Computed values

Crystal  Symmetry  Case  experiment  Method  Remark  Result
SrTeF6  C2/m  -  -  HSE06  -  calculated band-gap energy 4.93 eV
CdS(110) (F-43m) deposited on MgB7(010) (Imma)  -  -  -  r2SCAN+rVV10  -  separation work 2.26 J/m^2; minimum atom–atom distance between film and substrate 1.98 Å; interface dipole 0.662 eV
CuY4O7  C2/m, No. 12  -  -  r2SCAN shifted to the HSE06 gap  -  absorption threshold for vertical transitions at α = 1 μm⁻¹ 3.65 eV; calculated absorption onset energy minus bandgap 0.02 eV; absorption threshold for vertical transitions at α = 10 μm⁻¹ 3.65 eV; α_dir(589 nm) 0.00 per μm; photovoltaic efficiency limit of a 0.5 μm film from direct optical transitions 0.7 %
HP-potassium triborate  -  -  -  r2SCAN  -  one-dimensional r.m.s. amplitude of vibration of potassium atoms at 298 K 0.137 Å; one-dimensional r.m.s. amplitude of vibration of boron atoms at 298 K 0.075 Å; one-dimensional r.m.s. amplitude of vibration of oxygen atoms at 298 K 0.086 Å
Ni2PTe2  P6_3/mmc, No. 194  -  -  r2SCAN-L  -  density of states N(E) averaged over approximately E_F ± 0.4 eV 0.552 states/eV per atom
SrBa2SbO6  Fm-3m, No. 225  -  -  r2SCAN  -  plasma frequency ω_p 1.44 eV; rms Fermi velocity ⟨v_F²⟩^(1/2) 1.50 ×10⁵ m/s; product of electrical resistivity ρ and carrier mean free path λ 38.0 ×10⁻¹⁶ Ω m²; spin polarization of the current -100 %
WTi  R3, No. 146  -  -  WC  -  density of states N(E) averaged over approximately E_F ± 0.4 eV 1.080 states/eV per atom
zinc diphosphide (ZnP2)  R3m, No. 160  -  ZnP2 (P41212): volume 19.99 Å³/atom (diffraction)  BEEF-vdW  -  mean atomic volume 16.6 A^3/atom
CrBeDy3S7  P6_3, No. 173  -  -  r2SCAN  4f levels left out  convex hull distance ΔE_hull 43 meV/atom; density 5.40 g/cm3; net moment of the non-4f electrons 0.00 μB per formula unit
Ca4ZnCoSi4O14  P-4  -  -  r2SCAN+U  -  magnitude of e²qQ/h at the Zn site 3.36 MHz; max. NQR freq. (Zn) 1.01 MHz; main component V_zz of the EFG tensor at Co 1.26 ×10²¹ V/m²; quadrupole asymmetry parameter for cobalt 0.00; magnitude of e²qQ/h at the Co site 12.8 MHz; max. NQR freq. (Co) 2.75 MHz
NiTiAs2  Pnma, No. 62  -  -  r2SCAN  -  volume-normalised absorption cross-section of a small spherical particle in water over 400–700 nm 12 μm²/μm³; volume-normalised absorption cross-section of a small spherical particle in water over 700–1350 nm 5.2 μm²/μm³
CuPt-ordered In2AsP  -  holes  -  r2SCAN + spin-orbit coupling  The undoped crystal's own electrons and holes change the coefficient by 10 μV/K or more up to 10¹⁸ per cm³ at 600 K and up to 10¹⁹ at 900 K, and the second set's often at heavier doping and lower temperature too. Those values, of which some even have their sign reversed, hang on the gap, and on giving electrons and holes the same relaxation time. r2SCAN usually makes a gap too narrow. HSE06 gives these bands a gap of 0.74 eV  thermoelectric power (TEP) at 900 K with doping of 1e+18 per cubic centimetre -7 uV/K; thermoelectric power (TEP) at 900 K with doping of 1e+19 per cubic centimetre 414 uV/K; thermoelectric power (TEP) at 900 K with doping of 1e+20 per cubic centimetre 257 uV/K; thermoelectric power (TEP) at 900 K with doping of 1e+21 per cubic centimetre 110 uV/K
Cu2CdSnTeSe3  Cm  N on Se's site, site 2a at 0.88 0 0.77  -  r2SCAN+rVV10 with HSE06 band edges  -  acceptor ionization energy (0/1-) 0.04 eV; acceptor level (0/1-) below E_c 0.56 eV
BiCuSr  I4_1md, No. 109  -  -  PBEsol  -  mean atomic volume 27.1 A^3/atom
Ag2MgGeS4  I-4  interstitial H, in the growth that favours it most  -  r2SCAN with HSE06 band edges  -  formation energy (charge +1, Fermi level at VBM) 0.15 eV; formation energy (charge -1, Fermi level at VBM) 3.80 eV
h-BN  P63/mmc  Si on B's site  -  r2SCAN+rVV10 with HSE06 band edges  The perfect crystal gains by a distortion that a defect or a carrier set off in another calculation, so it is probably unstable at 0 K, and these numbers are for the undistorted form  zero-phonon energy for hole capture at a centre of charge 0 2.47 eV; E_rel (h⁺ capture at q = 0) 0.81 eV; average phonon energy ⟨ħω⟩ for hole trapping at a defect of charge 0 91 meV; HR factor S, lower limit (h⁺ capture, charge state 0) 8.9; classical hole capture barrier from the configuration coordinate diagram (initial charge 0) 0.86 eV; vertical emission energy for radiative hole capture by the 0 state 1.67 eV